Simulation summary

compound; space group; system; method; remark; result; measured
NaCa2Mn2V3O12; I41/acd, no. 142; -; r2SCAN+U; -; "ρ 3.77 g/cm³; energy relative to competing phases -23 meV per atom"; NaCa2Mn2V3O12 (garnet, Ia-3d): density 3.736 g/cm³ (X-ray density)
ordered Ba0.5Sr0.5As; P-62m, no. 189; -; r2SCAN with spin–orbit coupling; The undoped crystal's own electrons and holes change the coefficient by 10 μV/K or more up to 10¹⁸ per cm³ at 600 K and up to 10¹⁹ at 900 K, and the second set's often at heavier doping and lower temperature too. Those values, of which some even have their sign reversed, hang on the gap, and on giving electrons and holes the same relaxation time. r2SCAN usually makes a gap too narrow. HSE06 gives these bands a gap of 0.82 eV; "Seebeck coefficient at zero doping and T = 300 K -412 μV/K; Seebeck coefficient at zero doping and T = 600 K -304 μV/K; Seebeck coefficient at zero doping and T = 900 K -292 μV/K"; -
ThCrB4; Pbam; -; r2SCAN; -; density of states at the Fermi level 0.22 per eV per atom; -
ScNi3Si2 (100); C2/m, no. 12; -; r2SCAN; -; γ_surf 2.0 J m-2; -
LaCu2Al; R-3m, no. 166; -; r2SCAN; metallic, and in good metals electrons carry most of the heat; "Pugh's ratio B/G 2.77; vl 4.31 km s⁻¹; vt 2.13 km s⁻¹; vm 2.39 km s⁻¹; Debye temperature TD 263 K; glass limit of κ_lat 0.65 W m⁻¹ K⁻¹"; -
Rb2NaPdF6; I4/mmm; -; r2SCAN; -; "AFM–PM transition temperature TN 1.1 K; mean-field ordering temperature 1.8 K; θCW -3.9 K; magnon bandwidth W 1.2 meV; highest magnon speed 0.53 km s⁻¹; lowest magnon velocity 0.37 km s⁻¹"; Rb2NaPdF6 (Fm-3m): Curie-Weiss temperature -10 K
C16H10O4; P21/c, no. 14; -; r2SCAN+rVV10 shifted to the HSE06 gap; -; "computed absorption edge offset above Eg 0.01 eV; lowest photon energy with direct absorption coefficient α_dir ≥ 10 μm⁻¹ 2.61 eV; 589 nm absorption coefficient due to k-conserving transitions 0.00 per μm"; -
Ca2RhBi2; C2/m, no. 12; -; r2SCAN+rVV10; -; computed band gap with SOC 0.00 eV; -
Ag2Zn4Ga; C2/m, no. 12; -; r2SCAN; -; "per-atom electron population of the occupied Ga(4p) states 3.4; DOS-weighted average of E − EF over occupied Ga 4p states -3.93 eV"; -
SrMnN3; Cmcm; -; r2SCAN; has imaginary modes; "most negative vibrational frequency of the lattice -134 cm-1; high-frequency edge of the phonon DOS 1401 cm-1"; -
Ni3Pt; P4/mmm, no. 123; -; r2SCAN; metallic, and in good metals electrons carry most of the heat; "Pugh's ratio B/G 2.43; vl 5.17 km s⁻¹; vt 2.67 km s⁻¹; vm 2.98 km s⁻¹; Debye temperature TD 389 K; glass limit of κ_lat 1.1 W m⁻¹ K⁻¹"; -
WRu2Pt; P4/mmm, no. 123; -; r2SCAN; -; "DOS at the Fermi level (SOC included) 0.42 per eV per atom; E_coh with spin-orbit coupling 6.41 eV per atom"; -
ordered InAs0.5P0.5; P-4m2, no. 115; valence-band holes; HSE06 with spin–orbit coupling; -; "highest power factor normalised by the relaxation time at 300 K 8.8 ×10¹⁰ W/(m K² s); highest power factor normalised by the relaxation time at 600 K 31 ×10¹⁰ W/(m K² s); highest power factor normalised by the relaxation time at 900 K 61 ×10¹⁰ W/(m K² s)"; -
lithium niobate-type magnesium metatitanate; -; Br substituting for O (Br_O), 1/24 substitution; optB88-vdW; -; "computed largest energy gap near the Fermi level 3.062 eV; computed energy gap between occupied and unoccupied states 0.106 eV"; undoped MgTiO3 (geikielite, R-3): band gap 3.7 eV
RuPt2Au; R-3m, no. 166; -; r2SCAN; -; "4d-projected local density of states at the Fermi level per eV per ruthenium atom 1.69; 5d-projected local density of states at the Fermi level per eV per platinum atom 1.03; 5d-projected local density of states at the Fermi level per eV per gold atom 0.17"; -
Y6SbAs3Se2; C2/m; -; r2SCAN+rVV10; -; "real part of the dielectric function at 633 nm 6.4; imaginary part of the dielectric function at 633 nm 4.5"; -
Mg3Pb2; R-3c, no. 167; -; r2SCAN; -; volume per atom 27 A^3/atom; -
SrRh2O4 (011); Pmmn, no. 59; terminated by half a layer of O over Sr, 2 O and 4 Rh and, on the other side, terminated by half a layer of O over Sr; r2SCAN; -; "mean surface energy γ 1.45 J m-2; position of filled surface states above the valence band edge 0.64 eV; energy of the lowest unoccupied surface state below the CBM 0.64 eV; mean direction-averaged surface stress (tensile positive) 1.2 N/m"; -
CuO (copper(II) oxide); C2/m, no. 12; -; r2SCAN; -; volume per atom 10 A^3/atom; CuO (C2/c): volume 10.13 Å³/atom (diffraction)
Ba2HfS2Se2; I4/mmm, no. 139; -; PET-OMat-S (machine-learned potential); -; lowest zone-center optical phonon frequency (negative if imaginary) 54.34 cm-1; -
ScInS3; P21/m, no. 11; uniaxial [010] strain of +0.75%; HSE06+D3; -; "longest In bond length in the first coordination shell 2.575 Å; average strain perpendicular to the loading direction -0.220 %"; -
BaCuF5; Immm; -; r2SCAN; -; "high-frequency edge of the phonon DOS 681 cm-1; maximum ωLO(Γ) 678 cm-1; phonon band centre 258 cm-1; Debye temperature from the mean phonon frequency 495 K; max. phononic bandgap width 100 cm-1; zero-point vibrational energy 47.9 meV per atom"; -
Y2Co2NiB6; Cmmm, no. 65; -; r2SCAN; -; "Im ε_inter at ħω = 0.5 eV 33; Im ε_inter at ħω = 0.75 eV 41; Im ε_inter at ħω = 1 eV 36; Im ε_inter at ħω = 1.25 eV 37; Im ε_inter at ħω = 1.5 eV 34; Im ε_inter at ħω = 2 eV 20"; -
RbFe2Se3; Cmcm, no. 63; -; r2SCAN+rVV10; -; "hydrostatic pressure coefficient of the energy gap -56.4 meV/GPa; computed band-gap deformation potential dE_g/d ln V 1.21 eV; computed volume deformation potential of the minimum direct band gap 1.18 eV; d ln μ/d ln V of the magnetic moment μ 0.21; bulk modulus B 21.5 GPa"; -